YSc2Al3N6 (space group P3m1) by r2SCAN meta-GGA → lowest zone-centre optic mode frequency (negative when imaginary) 104.9 cm-1, α_V/3 (300 K) 9.117 ppm/K, Gruneisen gamma at 300 K 2.055, C_p at 300 K 225.2 J/(mol K), entropy S at T = 298.15 K 189.7 J/(mol K)
trigonal TaSi2C3 (space group P3m1, #156) by r2SCAN meta-GGA → lowest zone-centre optic mode frequency (negative when imaginary) 98.83 cm-1, α_V/3 (300 K) 2.391 ppm/K, Gruneisen gamma at 300 K 0.679, C_p at 300 K 96.30 J/(mol K), entropy S at T = 298.15 K 83.58 J/(mol K)
tetragonal SrB2C2 (space group I4/mcm, #140) by PET-OMAD-S (machine-learned potential) → lowest zone-centre optic mode frequency (negative when imaginary) 146.0 cm-1, α_V/3 (300 K) 4.365 ppm/K, linear thermal expansion coefficient perpendicular to the c axis at 300 K 2.269 ppm/K, linear thermal expansion coefficient parallel to the c axis at 300 K 8.557 ppm/K, Gruneisen gamma at 300 K 0.720, C_p at 300 K 71.15 J/(mol K)
Sr3InO (space group Pm-3m) by r2SCAN meta-GGA → lowest zone-centre optic mode frequency (negative when imaginary) 86.11 cm-1, α_V/3 (300 K) 16.77 ppm/K, Gruneisen gamma at 300 K 1.504, C_p at 300 K 124.80 J/(mol K), entropy S at T = 298.15 K 207.50 J/(mol K)
hexagonal quicklime (CaO) (space group P6_3/mmc, #194) by PET-OMAD-S (machine-learned potential) → lowest zone-centre optic mode frequency (negative when imaginary) 178.6 cm-1, α_V/3 (300 K) 9.476 ppm/K, linear thermal expansion coefficient perpendicular to the c axis at 300 K 5.050 ppm/K, linear thermal expansion coefficient parallel to the c axis at 300 K 18.33 ppm/K, Gruneisen gamma at 300 K 1.198, C_p at 300 K 42.66 J/(mol K) [experimental value: CaO (Fm-3m): linear thermal expansion coefficient = 13.8 10⁻⁶/K (273 to 1973 K), linear thermal expansion coefficient = 13 10⁻⁶/K (ceramic, 298 to 673 K, 96.3% dense), Grüneisen parameter = 1.27, heat capacity = 42.8 J/(mol K); CaO (rock salt, Fm-3m): linear thermal expansion coefficient = 13.8 10⁻⁶/K]
Pb3P4 (space group P-43m) by DFT (PBEsol) → lowest zone-centre optic mode frequency (negative when imaginary) 50.00 cm-1, α_V/3 (300 K) -33.08 ppm/K, Gruneisen gamma at 300 K -1.373, C_p at 300 K 171.64 J/(mol K), entropy S at T = 298.15 K 283.85 J/(mol K)
rhombohedral rhodium metal (Rh) (space group R-3m, #166) by PET-OMAD-S (machine-learned potential) → lowest zone-centre optic mode frequency (negative when imaginary) 131.5 cm-1, α_V/3 (300 K) 7.651 ppm/K, linear thermal expansion coefficient perpendicular to the c axis at 300 K 5.897 ppm/K, linear thermal expansion coefficient parallel to the c axis at 300 K 11.16 ppm/K, Gruneisen gamma at 300 K 2.284, C_p at 300 K 23.81 J/(mol K) [experimental value: Rh (Fm-3m): linear thermal expansion coefficient = 8.2 10⁻⁶/K (298 K), Grüneisen parameter = 2.29 (298 K), heat capacity = 25 J/(mol K) (at STP); Rh (fcc (A1), Fm-3m): linear thermal expansion coefficient = 8.5 10⁻⁶/K (273 to 373 K)]
TiAl3 (space group P63/mmc) by DFT (PBEsol) → lowest zone-centre optic mode frequency (negative when imaginary) 144.7 cm-1, α_V/3 (300 K) 11.86 ppm/K, linear thermal expansion coefficient perpendicular to the c axis at 300 K 12.47 ppm/K, linear thermal expansion coefficient parallel to the c axis at 300 K 10.65 ppm/K, Gruneisen gamma at 300 K 1.612, C_p at 300 K 91.40 J/(mol K) [experimental value: TiAl3 (I4/mmm): linear thermal expansion coefficient = 14 10⁻⁶/K; TiAl3 (I4/mmm): heat capacity = 98.38 J/(mol K) (298 K)]
rhombohedral AuCoO2 (space group R-3m, #166) by PET-OMAD-S (machine-learned potential) → lowest zone-centre optic mode frequency (negative when imaginary) 113.6 cm-1, α_V/3 (300 K) 7.338 ppm/K, linear thermal expansion coefficient perpendicular to the c axis at 300 K 6.748 ppm/K, linear thermal expansion coefficient parallel to the c axis at 300 K 8.520 ppm/K, Gruneisen gamma at 300 K 1.530, C_p at 300 K 75.56 J/(mol K)
SnGe2SiO8 (space group Immm) by PET-OMAD-S (machine-learned potential) → lowest zone-centre optic mode frequency (negative when imaginary) 130.8 cm-1, α_V/3 (300 K) 6.480 ppm/K, Gruneisen gamma at 300 K 1.389, C_p at 300 K 208.4 J/(mol K), entropy S at T = 298.15 K 172.0 J/(mol K)
SiO2 (space group C2221), at 2 GPa by PET-OMAD-S (machine-learned potential) → lowest zone-centre optic mode frequency (negative when imaginary) 58.93 cm-1, α_V/3 (300 K) 1.450 ppm/K, Gruneisen gamma at 300 K 0.071, C_p at 300 K 45.24 J/(mol K), entropy S at T = 298.15 K 46.26 J/(mol K) [experimental value: SiO2 (amorphous) at ambient pressure: linear thermal expansion coefficient = 0.5 10⁻⁶/K (298 K); SiO2 (quartz, P3121) at ambient pressure: Grüneisen parameter = 0.667, heat capacity = 43.8 J/(mol K) (273 K); SiO2 (α-quartz, P3121) at ambient pressure: standard entropy = 41.5 J/(mol K) (298.15 K)]
rhombohedral ordered In0.5Al0.5P0.5As0.5 (space group R3m, #160) by PET-OMAD-S (machine-learned potential) → lowest zone-centre optic mode frequency (negative when imaginary) 56.51 cm-1, α_V/3 (300 K) 4.274 ppm/K, linear thermal expansion coefficient perpendicular to the c axis at 300 K 5.175 ppm/K, linear thermal expansion coefficient parallel to the c axis at 300 K 2.474 ppm/K, Gruneisen gamma at 300 K 0.542, C_p at 300 K 44.86 J/(mol K)
monoclinic HfSnO4 (space group P2/c, #13) by DFT (PBEsol) → lowest zone-centre optic mode frequency (negative when imaginary) 107.0 cm-1, α_V/3 (300 K) 1.813 ppm/K, Gruneisen gamma at 300 K 0.403, C_p at 300 K 114.36 J/(mol K), entropy S at T = 298.15 K 118.68 J/(mol K)
tetragonal MoNi2Al (space group P4/mmm, #123) by PET-OMAD-S (machine-learned potential) → lowest zone-centre optic mode frequency (negative when imaginary) 154.3 cm-1, α_V/3 (300 K) 10.72 ppm/K, Gruneisen gamma at 300 K 2.123, C_p at 300 K 92.48 J/(mol K), entropy S at T = 298.15 K 109.92 J/(mol K)
hcp copper (Cu) (space group P6_3/mmc, #194) by PET-OMAD-S (machine-learned potential) → lowest zone-centre optic mode frequency (negative when imaginary) 105.2 cm-1, α_V/3 (300 K) 15.89 ppm/K, linear thermal expansion coefficient perpendicular to the c axis at 300 K 14.96 ppm/K, linear thermal expansion coefficient parallel to the c axis at 300 K 17.76 ppm/K, Gruneisen gamma at 300 K 2.088, C_p at 300 K 24.23 J/(mol K) [experimental value: Cu (Fm-3m): linear thermal expansion coefficient = 17 10⁻⁶/K (mean value), linear thermal expansion coefficient = 17 10⁻⁶/K (annealed), heat capacity = 24.5 J/(mol K) (300 K); Cu (phase not stated): Grüneisen parameter = 2.02 (thermodynamic definition, ambient conditions)]
trigonal BaGaBi (space group P3m1, #156) by DFT (PBEsol) → lowest zone-centre optic mode frequency (negative when imaginary) 89.19 cm-1, α_V/3 (300 K) 16.72 ppm/K, Gruneisen gamma at 300 K 1.426, C_p at 300 K 74.97 J/(mol K), entropy S at T = 298.15 K 144.60 J/(mol K)
tetragonal MoSi (space group P4/nmm, #129) by DFT (PBEsol) → lowest zone-centre optic mode frequency (negative when imaginary) 223.0 cm-1, α_V/3 (300 K) 6.098 ppm/K, linear thermal expansion coefficient perpendicular to the c axis at 300 K 6.056 ppm/K, linear thermal expansion coefficient parallel to the c axis at 300 K 6.184 ppm/K, Gruneisen gamma at 300 K 1.626, C_p at 300 K 44.22 J/(mol K)
trigonal barium metatantalate (BaTa2O6) (space group P-31m, #162) by PET-OMAD-S (machine-learned potential) → lowest zone-centre optic mode frequency (negative when imaginary) 47.05 cm-1, α_V/3 (300 K) 6.562 ppm/K, Gruneisen gamma at 300 K 0.800, C_p at 300 K 174.60 J/(mol K), entropy S at T = 298.15 K 217.62 J/(mol K)
orthorhombic Ta3Cu (space group Cmmm, #65) by DFT (PBEsol) → lowest zone-centre optic mode frequency (negative when imaginary) 64.82 cm-1, α_V/3 (300 K) 7.947 ppm/K, Gruneisen gamma at 300 K 1.863, C_p at 300 K 99.76 J/(mol K), entropy S at T = 298.15 K 153.44 J/(mol K)
monoclinic scandium(III) selenide (Sc2Se3) (space group P2_1/m, #11) by DFT (PBEsol) → lowest zone-centre optic mode frequency (negative when imaginary) 64.20 cm-1, α_V/3 (300 K) 12.40 ppm/K, Gruneisen gamma at 300 K 0.932, C_p at 300 K 118.80 J/(mol K), entropy S at T = 298.15 K 172.70 J/(mol K)
trigonal CaAs2O6 (space group P-31m, #162) by PET-OMAD-S (machine-learned potential) → lowest zone-centre optic mode frequency (negative when imaginary) 178.4 cm-1, α_V/3 (300 K) 6.987 ppm/K, Gruneisen gamma at 300 K 0.914, C_p at 300 K 160.56 J/(mol K), entropy S at T = 298.15 K 146.34 J/(mol K)
orthorhombic GaAl2P2As (space group Imm2, #44) by r2SCAN meta-GGA → lowest zone-centre optic mode frequency (negative when imaginary) 96.24 cm-1, α_V/3 (300 K) 3.870 ppm/K, Gruneisen gamma at 300 K 0.589, C_p at 300 K 128.52 J/(mol K), entropy S at T = 298.15 K 146.04 J/(mol K)
HfZrCN (space group P4/mmm) by PET-OMAD-S (machine-learned potential) → lowest zone-centre optic mode frequency (negative when imaginary) 179.8 cm-1, α_V/3 (300 K) 6.247 ppm/K, linear thermal expansion coefficient perpendicular to the c axis at 300 K 6.671 ppm/K, linear thermal expansion coefficient parallel to the c axis at 300 K 5.398 ppm/K, Gruneisen gamma at 300 K 1.679, C_p at 300 K 77.20 J/(mol K)
cubic Hf3SnO8 (space group P-43m, #215) by r2SCAN meta-GGA → lowest zone-centre optic mode frequency (negative when imaginary) 113.3 cm-1, α_V/3 (300 K) 7.131 ppm/K, Gruneisen gamma at 300 K 1.841, C_p at 300 K 227.6 J/(mol K), entropy S at T = 298.15 K 230.9 J/(mol K) [experimental value: Hf3SnO8 (alloy, Pbcn): linear thermal expansion coefficient = 4 10⁻⁶/K (303 to 1073 K, approximate mean over 30 to 800 degC)]